Computed values

With r2SCAN+rVV10, we obtain for Hg3ZnTe4 in I-42m a density of 8.38 g/cc, a signed distance to the hull of all other phases (positive above) of 151 meV/atom, a cohesive energy of 1.84 eV atom⁻¹ and a density of states at the Fermi level of 0.13 per eV per atom.
With r2SCAN meta-GGA, we obtain for Ga2BP3 in #156 an atomic volume of 17.6 Å³/atom.
Calculations on ruthenium molybdenum nitride (RuMo3N4) in #187 with MACE-MPA-0 (machine-learned potential) yield a lowest zone-center optical phonon frequency (negative if imaginary) of 38.87 cm^-1.
With r2SCAN, averaged at 300 K, we obtain for potassium tin bromide (KSn2Br5) in #140 a direction-averaged hole mass of 2.07 mₑ.
Calculations on Ti in #191 ((0001) plane strained biaxially by -1%) with DFT (PBEsol) yield an in-plane ρλ product of 11.91 10⁻¹⁶ Ω m², a ρ × λ parallel to the c axis of 14.03 10⁻¹⁶ Ω m², an energy relative to the unstrained structure of 2.743 meV/atom and an avg. in-plane stress (+ = tension) of -2.731 GPa.
With DFT (PBE), we obtain for MgGa4 intermetallic in #71 a density of 5.28 g/cc, a signed distance to the hull of all other phases (positive above) of 39 meV/atom, a cohesive energy of 2.44 eV atom⁻¹ and a density of states at the Fermi level of 0.40 per eV per atom.
Calculations on potassium cadmium phosphide (K4CdP2) in #166 (element: K) with PBEsol, harmonic yield a lowest optical phonon frequency at Γ (PBEsol, negative if imaginary) of 52 cm^-1, a PBEsol maximum zone-center phonon frequency without the nonanalytic term of 344 cm^-1, a lowest cell-doubling zone-boundary phonon frequency from PBEsol (imaginary frequencies given as negative) of 30 cm^-1, a largest imaginary phonon frequency from PBEsol (shown as negative, 0 if none) of 0 cm^-1, a maximum phonon frequency (PBEsol) of 372 cm^-1 and an average phonon frequency (PBEsol) of 123 cm^-1. In the lab, K4CdP2 (R-3m) shows a highest zone-centre phonon of 355 cm⁻¹ (powder, far-infrared absorption).
Calculations on indium niobium fluoride (InNbF6) in #148 with r2SCAN meta-GGA yield a magnetic moment per atom of 0.00 Bohr magnetons per atom.
With r2SCAN+rVV10, an upper bound, we obtain for InAg2S2I in #36 an energy barrier for polarization reversal of 88.3 meV/atom.
With r2SCAN+rVV10, we obtain for PbAgOBr in #129 an atomic volume of 22.1 Å³/atom.
With DFT (PBEsol), we obtain for fluorite-type SrCl2 in #225 (-1.5% [111] uniaxial strain) a lowest zone-center optical phonon frequency (negative if imaginary) of 139.8 cm^-1, a directionally averaged lattice thermal conductivity κL at 300 K of 2.810 W m⁻¹ K⁻¹, a κph(300 K) perpendicular to the c axis of 2.742 W m⁻¹ K⁻¹, a lattice contribution to the c-axis thermal conductivity at 300 K of 2.946 W m⁻¹ K⁻¹ and a directionally averaged lattice thermal conductivity at 300 K without isotope scattering of 2.831 W m⁻¹ K⁻¹. When unstrained SrCl2 (Fm-3m) is measured, the thermal conductivity is 2.3 W/(m K) (300 K) and the thermal conductivity is 2.11 W/(m K) (ceramic, 300 K, hot-pressed, impure, corrected for 3 vol% TiO2 opacifier).
With r2SCAN+rVV10, we obtain for RbBiS2 in R-3m an orientation-averaged dn/dp of 6.72 10⁻³ per GPa, a maximum stress-optic coefficient of 46.34 per TPa, a maximum M2 (longitudinal acoustic mode) of 14.63 10⁻¹⁵ s³/kg and a highest value of the Brillouin figure n⁷p²/(ρv) of 469 10⁻⁹ m² s/kg.
With DFT (PBEsol), we obtain for copper niobium bismuth oxide (Cu2NbBiO6) in #148 a density of states N(E) averaged over approximately EF ± 0.2 eV of 0.665 states/eV per atom, a spin polarization near EF of -81.13 % and a highest spin magnetic moment among all atomic sites of 0.516 μB.
Calculations on a 2D sheet of ordered In0.5Ga0.5Se0.5Te0.5 in #156 (thickness of 3 layers) with PBE+D3(BJ) (remark: doubtful) yield a surface EA of 4.65 eV.
Calculations on ordered Ba0.5Sr0.5O2 in #123 (1:1 superlattice) with PBE+D3 yield a harmonic mean of the directional hole effective masses of 2.786 mₑ.
With r2SCAN meta-GGA, we obtain for Tc4CH in Cmcm a bulk modulus B of 296 GPa.
Calculations on zinc-blende ZnS in #216 with GW (G₀W₀@PBEsol) yield a theoretical VBM–CBM gap of 3.36 eV. Experimentally, ZnS (F-43m) has a band gap of 3.67 eV (zinc-blende, 298 K, direct, optical absorption).
With DD-RSH-CAM with spin-orbit coupling, we obtain for thallium indium bromide (TlIn3Br4) in #59 a theoretical bandgap difference (lowest direct − fundamental, DD-RSH-CAM) of 0.25 eV.
With rev-vdW-DF2, we obtain for 1T-TiS2 in P-3m1 (+2% biaxial strain in the (0001) plane, other dimensions held) an energy relative to the unstrained structure of 6.424 meV/atom and an avg. in-plane stress (+ = tension) of 2.955 GPa.
Calculations on hydrogen at an interstitial site (H_i) in LaYCu4 intermetallic in #71 with r2SCAN meta-GGA yield an E_bind (single H interstitial) of 0.31 eV, a partial atomic volume of a single added H atom of 2.8 Å^3 and a ΔM_tot of the cell on adding one H atom of 0.00 μB.
With GW (G₀W₀@PBE), we obtain for ordered Sn0.5Si0.5O2 in #65 a theoretical VBM–CBM gap of 4.14 eV.
Calculations on MgBa3GeN4 in #52 with r2SCAN meta-GGA yield a density of 5.63 g/cc, a signed distance to the hull of all other phases (positive above) of -31 meV/atom and a cohesive energy of 4.20 eV atom⁻¹.
With r2SCAN meta-GGA, we obtain for O3-type CrKO2 a density of 4.28 g/cc and a cohesive energy of 4.65 eV atom⁻¹.
Calculations on VCuAl intermetallic in #194 with r2SCAN meta-GGA yield a density of 5.68 g/cc, a cohesive energy of 4.26 eV atom⁻¹ and a density of states at the Fermi level of 0.68 per eV per atom.
Calculations on rubidium tungsten rhenium oxide (Rb4WRe2O12) in #147 with r2SCAN meta-GGA yield a static dielectric constant ε0 of 6.1.
With MS2, we obtain for lithium barium antimonide (LiBaSb) in #194 a theoretical direct band gap of 1.051 eV.
With PET-OMat-S (machine-learned potential), we obtain for molybdenum tantalum carbide (MoTa2C3) in #164 an atomic volume of 11.0 Å³/atom.
Calculations on Y3Pt4Al7 intermetallic in #71 with DFT (PBE) yield a density of 7.88 g/cc, a signed distance to the hull of all other phases (positive above) of 37 meV/atom, a cohesive energy of 5.19 eV atom⁻¹ and a density of states at the Fermi level of 0.48 per eV per atom.
With r2SCAN meta-GGA, we obtain for manganese bismuth antimonide (Mn3BiSb2) in #166 an E_form of -0.14 eV atom⁻¹.
Calculations on SbOCl in C2/c with r2SCAN+rVV10 yield an E_form of -1.31 eV atom⁻¹. Experiment gives SbOCl (monoclinic, P21/c) a formation enthalpy of -380 kJ/mol (298 K).
With PET-OMAD-S (machine-learned potential), we obtain for fcc Au (P = 1.5 GPa) a longitudinal wave velocity of the polycrystalline aggregate of 3.153 km/s, a polycrystalline transverse sound velocity of 0.993 km/s and a Debye temperature ΘD from the average sound velocity of 131.5 K. Experimentally, Au (Fm-3m) at ambient pressure has a longitudinal speed of sound of 3200 m/s (typical value), a transverse speed of sound of 1.176 km/s (298 K, quasi-isotropic) and a Debye temperature of 164 K (calorimetric, from T-cubed law below 20 K).
With r2SCAN+rVV10, we obtain for gadolinium lutetium phosphide (Gd2Lu3P4) in #166 a density of 7.59 g/cc, a cohesive energy of 5.64 eV atom⁻¹ and a density of states at the Fermi level of 0.305 per eV per atom.